* Fe2O3(OH) (C2/m): r²SCAN+rVV10 volumetric mass density 4.81 g/cm³, energy above the lowest-energy combination of other phases 53 meV per atom, cohesive energy (E_coh) 4.79 eV/atom, N(E_F) 0.23 per eV per atom
* KCrCl3 (Pnma): r²SCAN+U current spin polarization along the optimal direction 0.0 %, largest altermagnetic band splitting 0.00 eV, average altermagnetic spin splitting 0.000 eV, altermagnetic (AM) stabilisation energy ΔE = min(E_non-AM) − min(E_AM) -5.3 meV per magnetic atom
* brucite MgH2O2, +2% biaxial strain in the (0001) plane: GW (G0W0 from LDA) calculated minimum direct band gap 7.400 eV
* LaPt3S4 (C2/m): r²SCAN+rVV10 average volume per atom 19.0 Å³ per atom
* ZrAg2Zn (Fm-3m): GGA-PBEsol c44 56.49 GPa, ν_H 0.401
* beta-LiAsSe2: GGA-PBE (remark: doubtful) ε(0) 21.3
* rock-salt NaBr (Fm-3m): GGA-PBE (remark: without LO-TO splitting) highest-frequency Γ mode without LO–TO splitting 121 1/cm [lab value: NaBr (Fm-3m): highest zone-centre phonon 135 cm⁻¹ (film, far-infrared transmission)]
* fluorite-type AuIn2: GGA-PBE average volume per atom 24.4 Å³ per atom [lab value: volume 22.91 Å³/atom (diffraction)]
* WO3 (tungsten trioxide) (R3c): HSE06 calculated direct band gap 3.55 eV [lab value: WO3 (P21/c): smallest direct gap 3.5 eV (direct optical gap, photoelectrochemical)]
* half-Heusler MgNiSb: GGA-PBEsol average volume per atom 18.1 Å³ per atom
* Ba2ZrTiO6 (P4/mmm), +1% biaxial strain in the (110) plane: GGA-PBEsol (remark: doubtful) reciprocal of the direction-averaged inverse hole effective mass 1.302 m_0
* Al2VO4(PO4) (C2): HSE06 average volume per atom 17.7 Å³ per atom
* MoPBr (P63mc), sheet, 3 layers: PBE+D3(BJ) cleavage energy 1.12 J/m²
* LiAu2As (C2): r²SCAN net spin moment 0.00 μB/atom
* Ta5SnSi2 (I4/mcm): r²SCAN volumetric mass density 13.29 g/cm³, energy above the lowest-energy combination of other phases 18 meV per atom, cohesive energy (E_coh) 7.00 eV/atom, N(E_F) 0.42 per eV per atom
* fergusonite lanthanum niobate, at 8 GPa: GGA-PBEsol K_0 171 GPa [lab value: LaNbO4 (C2/c) at ambient pressure: bulk modulus 111 GPa]